Simulation summary

According to r2SCAN+SOC, Ti3Se (I-4) has an average volume per atom of 16.2 Å^3/atom.

According to r2SCAN, rock-salt sodium chloride (Fm-3m) (+2.4% isotropic strain within the (110) plane) has an average volume per atom of 22.5 Å^3/atom. As measured, unstrained NaCl (Fm-3m) has a volume of 22.19 Å³/atom (diffraction).

According to r2SCAN, Zr2NiAl3 (R-3m) has an average volume per atom of 16.6 Å^3/atom.

According to r2SCAN, HgCs2Te (Fm-3m) has an average volume per atom of 45.6 Å^3/atom.

According to r2SCAN, Ta2MoN3 (R32) (-1% uniaxial strain along [0001]) has an average volume per atom of 10.5 Å^3/atom.

At the PET-OMAD-S (machine-learned potential) level, AlGa2TlAs4 (I-42m) shows an average volume per atom of 24.4 Å^3/atom.

According to r2SCAN, Al3Si (P4/mmm) has an average volume per atom of 15.9 Å^3/atom.

At the r2SCAN+rVV10 level, Ba8RhP3Cl4 (R-3m) shows an average volume per atom of 34.2 Å^3/atom.

According to r2SCAN, RbPbPO4 (P21/m) has an average volume per atom of 18.2 Å^3/atom.

At the r2SCAN level, Pd19Ge12 (C2) shows an average volume per atom of 15.8 Å^3/atom.

At the MACE-MPA-0+D3(BJ) (machine-learned potential) level, SnHf2S4Se2 (P3m1) (under an applied pressure of 2 GPa) shows an average volume per atom of 21.7 Å^3/atom.

At the HSE06 level, CuHfSc2 (P4/mmm) shows an average volume per atom of 20.6 Å^3/atom.